Calculated properties

CsNa2As (Pmmn), neutral As vacancy, 32-atom cell by LDA (remark: doubtful) → net spin magnetisation per cell 0.000 μ_B, maximum local spin moment 0.000 μ_B
Ti3VSn2N2 (P3m1) by r2SCAN → volume per atom 14 Å3/atom
KSrCO3F (P-6m2) by r2SCAN → volume per atom 16 Å3/atom [experiment: volume 16.07 Å³/atom (293 K, diffraction)]
AgCsBr2(001) surface (Cmcm), AgCsBr2 termination above AgCsBr2, from the bulk band edges by HSE06 → surface electron affinity (EA) 2.6 eV
Cu2YO4 (I41/a), +1.5% isotropic strain within the (001) plane by PBEsol → near-Fermi-level density of states (DOS, window half-width ≈ 0.4 eV) 0.396 states/eV per atom, spin polarisation in the vicinity of the Fermi level 23.06 %, maximum local spin moment 0.232 μ_B, E_strained − E_unstrained 3.631 meV atom⁻¹, avg. in-plane stress (+ = tension) 3.866 GPa
PdZrSb (Pnma) by r2SCAN → shortest Pd–Sb bond length 2.64 Å, shortest Zr–Sb bond length 2.95 Å
Cu2TlCsI4 (I222) by PET-MAD-S 1.6+D3(BJ) (machine-learned potential) (remark: without LO-TO splitting) → maximum zone-center phonon frequency (no LO-TO splitting) 264 cm^-1
Sr3TeS2 (Immm), Te self-interstitial by r²SCAN+rVV10 with HSE06 band edges → number of unpaired electrons (q = +1) 1, number of unpaired electrons (q = 0) 0.00
SnIrCa (P4/nmm), under 4.5 GPa by r2SCAN → volume per atom 22 Å3/atom
Ba2PdZn5 (Cmcm) by r2SCAN → volume per atom 23 Å3/atom
GaIn3N2Sb2 (Pm) by r2SCAN (remark: doubtful: it includes the strain energy of another functional's geometry) → formation energy per atom 0.0 eV atom⁻¹
GaIr4Sc3 (R-3m) by r2SCAN → average volume of scandium atoms by Bader partitioning 9.1 Å^3, average volume of iridium atoms by Bader partitioning 21.8 Å^3, average volume of gallium atoms by Bader partitioning 11.8 Å^3
Ta2Ti4Si3C3 (C2/c) by r2SCAN → real part of the relative permittivity at 633 nm 2.6, imaginary part of the relative permittivity at 633 nm 16
cubic LaZn (111)/tetragonal ThSiO4 (110) interface by r²SCAN+rVV10 (remark: this method failed a lab check: work of separation) → ideal work of separation 1.39 J/m²
K3Ge(OH)S3·H2O (P-1) by r2SCAN → elastic constant C44 11.8 GPa, elastic constant C55 8.7 GPa, elastic constant C66 12.4 GPa, elastic constant C14 -3.2 GPa, elastic constant C15 0.3 GPa, elastic constant C16 3.6 GPa
Mg6Sb3P (Ia-3) by r²SCAN+rVV10 → volume per atom 27 Å3/atom
Ga3ZnMg2 (Cm) by r2SCAN → real part of the relative permittivity at 633 nm -3.6, imaginary part of the relative permittivity at 633 nm 53
Ir2RhNpB2 (Cmmm) by r2SCAN → formation energy per atom -0.7 eV atom⁻¹
AuCo2Sc5 (Fmmm), substitutional Ni impurity at the Au site, on 1 of 4 sublattice sites by r2SCAN → lattice parameter a 9.591 Å, b-axis length 9.594 Å, c 13.02 Å, mean dopant-site bond length (CN = 10) 2.915 Å, volume change per atom -1.006 %
YLaAsTe (R3m) by r²SCAN+rVV10 → principal component of the electric field gradient at the lanthanum site -0.05 ×10²¹ V/m², electric field gradient asymmetry η at the lanthanum nucleus 0.00, La NQCC (absolute value) 0.244 MHz, highest La NQR frequency 0.052 MHz, principal component of the electric field gradient at the yttrium site 0.38 ×10²¹ V/m², electric field gradient asymmetry η at the yttrium nucleus 0.00
Ta3AsSe3 (P63/m) by r2SCAN → density of electronic states at εF 0.35 per eV per atom
ZnMgSe2 (P-4m2) by PBEsol → volume per atom 24 Å3/atom
double perovskite MoMgSr2O6 (P21/c) by r2SCAN → per-axis rms displacement of Sr atoms from equilibrium at 298 K 0.089 Å, per-axis rms displacement of Mg atoms from equilibrium at 298 K 0.068 Å, per-axis rms displacement of Mo atoms from equilibrium at 298 K 0.059 Å, per-axis rms displacement of O atoms from equilibrium at 298 K 0.095 Å
2H-WTe2 (P63/mmc), +0.75% uniaxial strain along [11-20] by rev-vdW-DF2 → median photon energy of the optical transitions 3.266 eV, E_strained − E_unstrained 0.538 meV atom⁻¹, axial stress under uniaxial loading (tensile positive) 0.919 GPa
FePtPdCu (I-4m2), Pb substituting for Pd, 1 in 8 by r2SCAN → lattice parameter a 3.943 Å, c 7.134 Å, mean dopant-site bond length (CN = 12) 2.774 Å, volume change per atom 2.061 %
Ruddlesden–Popper Cs2SnI2Cl2 (I4/mmm) by HSE06 + spin-orbit coupling → intrinsic carrier concentration at 900 K 5.7e+14 cm^-3
TaO (R-3m), in the VO lattice by rev-vdW-DF2 → minimum optical phonon frequency ω_min at the Γ point (imaginary modes negative) 427.7 cm^-1
SnPdZr6 (P3) by PET-OMAD-S (machine-learned potential) → elastic stiffness coefficient c44 53.05 GPa, polycrystalline Poisson's ratio ν (Hill average) 0.318, longitudinal wave speed cL in a polycrystal 4.580 km s⁻¹, polycrystalline shear wave velocity 2.366 km s⁻¹, elastic-constant Debye temperature TD 287.6 K
Na2ScO6I (R-3) by r2SCAN → calculated lowest direct bandgap 3.164 eV
SnPdY2 (P21/m) by r2SCAN → plasma energy ħω_p 1.77 eV, rms electron group velocity at EF 3.59 ×10⁵ m/s, electrical resistivity times electron MFP 63.0 ×10⁻¹⁶ Ω m², minimum plasma frequency 0.99 eV, plasma frequency along the direction where it is highest 2.12 eV, product of bulk resistivity and mean free path (ρ0λ) along the optimal axis 45.9 ×10⁻¹⁶ Ω m²
Sc2TlCsS4 (P-6m2) by r²SCAN shifted to the HSE06 gap → static refractive index n(0) 2.50, optical dielectric constant 6.26, real part of the complex refractive index at 589 nm 2.68, birefringence Δn at long wavelengths 0.006, refractive-index anisotropy at 589 nm 0.002, lowest photon energy with direct absorption coefficient α_dir ≥ 1 μm⁻¹ 3.17 eV
Pb4TlSb3O13 (R3m) by r2SCAN → formation energy per atom -1.4 eV atom⁻¹